According to DFT (r2SCAN), Na3Tl2OsO6 in C2/m has a mass density of 7.48 g/cc, a decomposition energy (negative if stable) of 27 meV/atom, a cohesive energy per atom of 4.02 eV per atom and a DOS(E_F) of 0.26 per eV per atom. According to DFT (r2SCAN), TaCo2P3 in P-6m2 has a volume of 13.1 Å^3/atom. Measurements on FeF3 (hexagonal) find a density of 3.52 g/cm³. According to r2SCAN+U+rVV10, pyr-FeF3 has a mass density of 2.72 g/cc and a decomposition energy (negative if stable) of 52 meV/atom. At the r2SCAN+rVV10 level, CsCaBr2Cl in P4/mmm shows a mass density of 3.55 g/cc, a decomposition energy (negative if stable) of 3 meV/atom and a cohesive energy per atom of 3.85 eV per atom. At the r2SCAN+U level, Li2FeF4 in C2 shows a mass density of 3.20 g/cc and a decomposition energy (negative if stable) of 63 meV/atom. According to r2SCAN+rVV10, ZrTi3Hg5 in I4mm (remark: the magnetic order is undecided) has a highest magnetic moment on any atom of 1.01 μ_B, a net magnetization of 0.00 T, a magnitude of the spin polarisation P at the Fermi energy of 0.0 % and a min(E_non-FM) − E_FM of -6 meV per magnetic atom. According to r2SCAN+D3, AgTe2I in P2_1/c has an E_form of -0.14 eV per atom. According to EAM (force field), ZrWAl6 in P4/mmm (remark: doubtful: it relaxed to a cell whose proportions differ from the given one's by over 8%) has a lowest zone-center optical phonon frequency (negative if imaginary) of 58.17 cm^-1. According to DFT (PBE), the (211) surface of MgHg in Pm-3m has an electron work function of 3.84 eV. Experimentally, Si0.5Ge0.5 (alloy, amorphous) has an optical gap of 1.43 eV (film, hydrogenated a-Si,Ge:H, about 50 at.% Ge, magnetron sputtered, Tauc plot). At the GW (G0W0@PBE) level, zinc-blende SiGe in F-43m (under biaxial strain of -1.6% in the (001) plane) shows a calculated energy band gap of 0.85 eV. According to DFT (r2SCAN), EuGe2-type CaSi2 in P-3m1 has an in-plane ρλ product of 33.66 10⁻¹⁶ Ω m² and a ρ × λ parallel to the c axis of 59.68 10⁻¹⁶ Ω m². At the DFT (r2SCAN) level, Li2FeInO4 in Amm2 shows a mass density of 4.36 g/cc and a cohesive energy per atom of 4.55 eV per atom. According to hybrid DFT (HSE06), Mg4ScPS4 in Cmmm has an E_form of -1.57 eV per atom. At the DFT (r2SCAN) level, Nb3C2N in P-3m1 shows a mass density of 7.90 g/cc, a decomposition energy (negative if stable) of 69 meV/atom, a cohesive energy per atom of 7.36 eV per atom and a DOS(E_F) of 0.38 per eV per atom. At the r2SCAN+U+rVV10 level, Fe2OCl4·4H2O in P-42m shows a volume of 15.1 Å^3/atom. According to DFT (r2SCAN), BaAgO2 in P4/mmm has a net spin moment of 0.00 Bohr magnetons per atom. At the r2SCAN+D4 level, LiOH·2H2O in Pm shows a calculated E_g (direct) of 5.42 eV. At the PBEsol with the coupling to phonons level, CoPdBe2 in P4/mmm shows a γ of 3.22 mJ/(mol K²). According to DFT (r2SCAN), NdMgPt in P-62m has a mass density of 8.93 g/cc, a decomposition energy (negative if stable) of -48 meV/atom and a DOS(E_F) of 0.79 per eV per atom. In experiments on Bi (R-3m), the bulk modulus is 30 GPa. According to DFT (PBEsol), Bi in P63/mmc has an incompressibility of 61 GPa. At the LDA+U level, MgNiFe4O8 in R3m (-2.4% biaxial strain in (0001), no Poisson relaxation) (remark: not the ground state) shows a maximum site-projected spin moment of 4.188 μ_B. According to DFT (r2SCAN), half-Heusler NbIrGe has a mass density of 11.08 g/cc, a decomposition energy (negative if stable) of -203 meV/atom and a cohesive energy per atom of 6.52 eV per atom. According to DFT (r2SCAN), Ba9Pd in P2_1/m has a volume of 60.4 Å^3/atom. According to DFT (PBEsol), Mo2TaWN2 in P4mm has a lowest zone-center optical phonon frequency (negative if imaginary) of 96.22 cm^-1. In the lab, ZnS (P63mc) shows a volume of 19.81 Å³/atom (diffraction). According to DFT (LDA), wurtzite ZnS in P6_3mc has a volume of 18.5 Å^3/atom. According to DFT (r2SCAN), Rb3SiF7 in P4/mbm has a mass density of 3.83 g/cc and a cohesive energy per atom of 4.51 eV per atom. Measurements on LuAlO3 (perovskite, Pnma) find a density of 8.34 g/cm³ (single crystal). According to DFT (r2SCAN), LuAlO3 in R3c has a mass density of 8.30 g/cc, a decomposition energy (negative if stable) of 60 meV/atom and a cohesive energy per atom of 6.85 eV per atom. According to DFT (r2SCAN), Sc2MnIr in Fm-3m has a net spin moment of 0.99 Bohr magnetons per atom. According to DFT (PBEsol), MoCo2Ag in P4/mmm has a C13 of 212.3 GPa, a C33 of 298.0 GPa, a C44 of 102.2 GPa, a VRH Poisson's ratio of 0.347, a polycrystalline longitudinal elastic wave velocity v_l of 5.744 km/s and a polycrystalline shear wave velocity of 2.780 km/s. At the DFT (r2SCAN) level, δ-Al3Ni2 (uniaxial strain ε = +3% along [0001]) shows a phonon contribution to the basal-plane electrical resistivity at 300 K of 4.708 μΩ cm, a ρ_ph(300 K) along c of 7.208 μΩ cm, a λ_e-ph of 0.138 and an electron mean free path (EMFP) at 300 K of 30.01 nm. According to DFT (r2SCAN), LiTi2N3 in C2/m has a mass density of 4.29 g/cc, a decomposition energy (negative if stable) of 19 meV/atom, a cohesive energy per atom of 5.81 eV per atom and a DOS(E_F) of 0.01 per eV per atom. According to DFT (PBE), cubic Laves phase YAl2 has a volume of 20.3 Å^3/atom.